Values from experiment

[experimental] Ca2B4Rh5 (Fmmm, 44 atoms per cell, diffraction): conventional cell volume = 595.9 Å³
[experimental] CeRuSi3 (BaNiSn3 type, I4mm, Z = 2): conventional cell volume = 176.4 Å³